DFT results

Crystal	Symmetry	System	Theory	Remark	Result	experimental value
WMoSe2S2	P-6m2	-	LDA	-	computed widest band gap in the vicinity of the Fermi level 0.872 eV; computed E_LUMO − E_HOMO 0.872 eV	WMoSe2S2 (alloy, P63/mmc): optical gap 1.74 eV (nanostructure, UV-Vis absorbance)
Ge3Si3N8	P-6	neutral antisite silicon on the germanium sublattice (Si_Ge), calculated in a cell of 28 atoms	PBE+D3(BJ)	-	computed widest band gap in the vicinity of the Fermi level 3.154 eV; computed E_LUMO − E_HOMO 3.154 eV	-
Hg2Zn3S5	Cm	-	r2SCAN+D4	-	computed widest band gap in the vicinity of the Fermi level 0.691 eV; computed E_LUMO − E_HOMO 0.691 eV	-
GeSiO4	Cmmm	nitrogen-for-oxygen substitution (N_O) (next to 1 Ge and 2 Si), 1 out of 16	optB86b-vdW	-	computed widest band gap in the vicinity of the Fermi level 1.912 eV; computed E_LUMO − E_HOMO 0.697 eV	-
tungsten trioxide (WO3)	P-421m	nitrogen-for-oxygen substitution (N_O) (next to 1 W), 4.17% N-doped	HSE06	doubtful: the cells may differ in a second way, such as a distortion that only some of them made, so their differences needn't come from the stated change	computed widest band gap in the vicinity of the Fermi level 1.346 eV; computed E_LUMO − E_HOMO 1.346 eV	undoped WO3 (phase not stated): band gap 2.6 eV (direct)
Ga4AlAs5	R3m	neutral vacant gallium site (Va_Ga) (site 1 of 4), calculated in a cell of 30 atoms	PBE	doubtful	computed widest band gap in the vicinity of the Fermi level 0.223 eV	Al0.2Ga0.8As (alloy, F-43m): band gap 1.76 eV (film, low temperature, -400 mV bias, photocurrent onset)
Ga3AlN4	Pmc21	magnesium-for-aluminum substitution (Mg_Al), 1 out of 4	r2SCANh	-	computed widest band gap in the vicinity of the Fermi level 2.969 eV; computed E_LUMO − E_HOMO 0.000 eV	Ga3AlN4 (alloy, P63mc): band gap 3.95 eV (film, 106 nm, 300 K, spectroscopic ellipsometry)
MgSiP2O8	Amm2	neutral vacant phosphorus site (Va_P) (site 2 of 2), calculated in a cell of 24 atoms	HSE06	-	computed widest band gap in the vicinity of the Fermi level 2.561 eV; computed E_LUMO − E_HOMO 2.273 eV; total magnetization of the cell 3 μ_B; highest spin moment of any atom 0.540 μ_B	-